Ba5Sr2Ca5 [C2/m]
functional: r²SCAN
barium 5d density of states at the Fermi energy per eV per barium atom: 0.98
strontium 4d density of states at the Fermi energy per eV per strontium atom: 0.71
calcium 3d density of states at the Fermi energy per eV per calcium atom: 0.47

elpasolite Cs2NaTbCl6
functional: HSE
remark: 4f levels left out
calculated lowest direct bandgap: 6.55 eV

AgCoO2 [P63/mmc]
functional: r²SCAN+U
ω_max: 711 cm-1
frequency of the highest longitudinal optical (LO) mode at the Γ point: 711 cm-1
phonon band center: 389 cm-1
Debye temperature from the first moment of the phonon density of states: 747 K
largest phonon DOS gap: 36 cm-1
ZPE: 72.4 meV per atom

TbMnO3 [P63cm]
functional: r²SCAN
remark: 4f moments left out; the magnetic order is undecided
magnetic moment: 0.3 Bohr magnetons per atom

ordered Sn0.25Ge0.75P [R-3m]
functional: HSE12s
remark: doubtful: it includes the strain energy of another functional's geometry
relative energy E_rel (reference: C2/m ordering): 6.552 meV per atom

K3NpO2F5 [I41/a]
functional: r²SCAN
magnetic moment: 0.1 Bohr magnetons per atom

Bi3SbTe6 [R-3m]
functional: r²SCAN + spin-orbit coupling
VB spin splitting: 0.00 meV
valence-band spin-splitting strength αv: 0.00 eV Å
conduction-band spin splitting: 0.00 meV
coefficient α of the linear-in-k spin splitting in the conduction band: 0.00 eV Å

BaRhZnIn [R3m]
functional: r²SCAN
barium 5d density of states at the Fermi energy per eV per barium atom: 0.77
rhodium 4d density of states at the Fermi energy per eV per rhodium atom: 0.68
zinc 3d density of states at the Fermi energy per eV per zinc atom: 0.014
indium 5s density of states at the Fermi energy per eV per indium atom: 0.056
indium 5p density of states at the Fermi energy per eV per indium atom: 1.30

Tb7FeI12 [R-3]
functional: r²SCAN+rVV10
magnetic moment at the iron sites with 4f moments omitted: -0.64 Bohr magnetons

NiAs-type AlP [P63/mmc], at 300 K
functional: r²SCAN
heat-carrier mean free path (median): 9.0 nm
median velocity of the phonons responsible for heat conduction: 4.1 km s⁻¹
median relaxation time of heat-carrying phonons: 2.1 ps

La5Bi2Sb2 [Cmce]
functional: r²SCAN+rVV10
net spin magnetic moment including spin–orbit interaction: 1.69 μB per formula unit

KTiS2 [R3m]
functional: r²SCAN + spin-orbit coupling
magnetocrystalline anisotropy K: -0.042 MJ/m³
E_MAE: -0.022 meV per magnetic atom
spin part of the magnetisation: 0.14 T

MgAgCl3 [P21/m]
functional: AK13
conduction-band effective mass: 0.72 m₀

ordered Ba0.5Ca0.5Ag5 [Pmmm]
functional: r²SCAN
Ag–Ag nearest-neighbor distance: 2.79 Å
shortest Ca–Ag bond length: 3.15 Å
shortest Ba–Ag bond length: 3.36 Å

ordered Cd0.5Zn0.5O [Pc]
functional: r²SCAN
enthalpy of formation: -1.3 eV per atom

ordered CsO4I0.5Br0.5 [I-4m2]
functional: r²SCAN
calculated minimum vertical band gap: 3.336 eV

FePd5Pt2 [Pbam]
functional: r²SCAN
iron site moment: 3.58 Bohr magnetons
platinum site moment: 0.40 Bohr magnetons

SrLaAsO [Pmc21]
functional: r²SCAN+rVV10
conduction-band effective mass: 0.36 m₀

Mg2Si [Fm-3m]
functional: RPBE
electronic part of the relative permittivity (εel): 15.2
observed: electronic permittivity 13.3 (300 K, quoted from Madelung's handbook)

ScCdPd4 [F-43m], constrained to the ScCdNi4 lattice
functional: HSE
calculated electronic band gap: 0.0 eV

ordered Rb0.5Na0.5MgAs [P4mm]
functional: SG4
lowest optical phonon frequency at Γ (imaginary shown as negative): 76.33 cm-1

Be2SbN3 [Cmc21], on the lattice of Be2PN3
functional: r²SCAN
calculated electronic band gap: 2.9 eV

iron(II) pyrophosphate (Fe2P2O7) [P-1]
functional: r²SCAN+U
mean-field critical temperature: 22 K
Weiss constant θ: 0.17 K

ThSi2-type barium digermanide
functional: r²SCAN
intraband plasma frequency: 2.73 eV
vF,rms: 4.60 ×10⁵ m/s
product of electrical resistivity ρ and carrier mean free path λ: 32.3 ×10⁻¹⁶ Ω m²
minimum plasma energy ħω_p: 2.28 eV
plasma frequency along the direction where it is highest: 2.94 eV
ρ × λ (best axis): 28.4 ×10⁻¹⁶ Ω m²